Simulation summary

## vanadium chromium zinc carbide (V2Cr4Zn3C3) in #15
r2SCAN meta-GGA results
vanadium electric field gradient (Vzz): 0.65 ×10²¹ V/m²
asymmetry parameter η of the V EFG tensor: 0.79
absolute value of eQV_zz/h at the vanadium nucleus: 0.813 MHz
frequency of the uppermost V NQR line: 0.163 MHz

## pyrite-type PtAs2
r2SCANh results
atomic volume: 17.9 Å3/atom
measured: volume = 17.70 Å³/atom (diffraction)

## zinc-blende AlAs in F-43m, Ti on Al's site
r2SCAN with HSE06 band edges results
emission FWHM at 300 K for electron capture in charge state +1: 0.23 eV

## zirconium iron nitride (Zr4FeN2) in #63, spins ferromagnetic
SOGGA results
mean density of states in a window of roughly ±0.4 eV centred on EF: 0.552 states/eV per atom
spin polarisation of the electronic states near the Fermi level: -0.07 %